Q: What does PBEsol give for indium replacing thallium in tetragonal KTe2Tl [#140] (1 in 8) (remark: doubtful: it includes the strain energy of another functional's geometry)?
A: The energy of substitution is -0.70 eV.

Task: estimate the r2SCAN result for trigonal As2CaO6 [#162].
Answer: rms atomic displacement of calcium per Cartesian direction at 0 K 0.048 angstrom, rms atomic displacement of arsenic per Cartesian direction at 0 K 0.032 angstrom and rms atomic displacement of oxygen per Cartesian direction at 0 K 0.052 angstrom

Q: What does PBEsol give for Rh2ZnNiBi8 [I4/mmm]?
A: The crystallographic density Dx is 11.13 g/cm^3, the mean distance to the closest neighbouring atom is 2.874 angstrom, the lattice parameter a is 6.694 angstrom, the c-axis lattice parameter is 13.33 angstrom and the average nearest-neighbor distance at the 8-coordinate Ni site is 2.863 angstrom.

Task: estimate the r²SCAN + spin-orbit coupling result for YAgMgTe3 [P21/m] (remark: The undoped crystal's own electrons and holes change the coefficient by 10 μV/K or more up to 10¹⁸ per cm³ at 600 K and up to 10¹⁹ at 900 K, and the second set's often at heavier doping and lower temperature too. Those values, of which some even have their sign reversed, hang on the gap, and on giving electrons and holes the same relaxation time. r2SCAN usually makes a gap too narrow. HSE06 gives these bands a gap of 0.89 eV).
Answer: thermoelectric power of the undoped crystal at 300 K -212 μV/K, thermoelectric power of the undoped crystal at 600 K -220 μV/K and thermoelectric power of the undoped crystal at 900 K -200 μV/K

Task: estimate the r2SCAN result for tetragonal CuMnTi6 [#139].
Answer: average volume per atom 15.4 Å^3/atom

Task: estimate the r²SCAN+U result for CaMnSiO4(OH) [P212121].
Answer: m*h,∥c 1.5 m0, effective hole mass parallel to b 1.9 m0 and hole effective mass along a 2.0 m0

Task: estimate the r²SCAN+rVV10 with HSE06 band edges result for Ag(111) on Y2SiO5(001) (X2 oxyorthosilicate structure).
Answer: n-type SBH 3.55 eV

Task: estimate the r2SCAN result for monoclinic CaGa2Ni4Y2 [#12].
Answer: modulus of elasticity in shear 34.5 GPa, modulus of elasticity in tension 92.1 GPa, Poisson coefficient 0.34, crystallographic density Dx 6.09 g/cm^3, bulk modulus (K) 92.2 GPa and universal elastic anisotropy index 1.2

Q: What does r²SCAN+U give for RbBiCu2F8 [I422]?
A: The average Bader volume per Rb atom is 23.2 Å^3, the average Bader volume per Bi atom is 15.9 Å^3, the average Bader volume per Cu atom is 11.5 Å^3 and the average Bader volume per F atom is 14.5 Å^3.

Q: What does r2SCAN give for K2NaNpF6 [P21/c]?
A: The E above hull is 55 meV per atom, the atomisation energy per atom is 4.64 eV atom⁻¹, the crystallographic density Dx is 4.31 g/cm^3 and the formation enthalpy with spin-orbit coupling is -3.368 eV atom⁻¹.

Task: estimate the PET-OMat-S+D3(BJ) (machine-learned potential) result for a sheet of In2SeS [P63mc] (1 layer).
Answer: cleavage energy Ecl 0.31 J/m2

Q: What does r2SCAN give for tetragonal Fe4Ge2Sc [#136]?
A: The scandium 3d occupation number per atom is 1.9, the Sc 3d-band center vs. EF (occupied states) is -2.05 eV, the iron 3d occupation number per atom is 6.8, the Fe 3d-band center vs. EF (occupied states) is -2.71 eV, the germanium 4s occupation number per atom is 1.4 and the Ge 4s-band center vs. EF (occupied states) is -9.59 eV.

Task: estimate the r²SCAN+rVV10 result for monoclinic Cl3HoTb [#12] (remark: 4f levels left out).
Answer: E above hull 0.0 meV per atom and crystallographic density Dx 5.66 g/cm^3

Q: What does vdW-DF3-opt2 give for cubic O8Sr6Zr [#225] (+3% uniaxial strain along [111])?
A: The energy difference ΔE with respect to the unstrained lattice is 6.590 meV per atom and the uniaxial stress (tension positive) is 4.222 GPa.

Q: What does PET-OMAD-S (machine-learned potential) give for orthorhombic Pd3Pt [#65]?
A: The average volume per atom is 14.6 Å^3/atom.

Task: estimate the PBEsol ΔSCF, scaled to measurement result for SrAl2S4 [Cccm].
Answer: estimated lowest 4f→5d absorption energy of Ce³⁺ 3.28 eV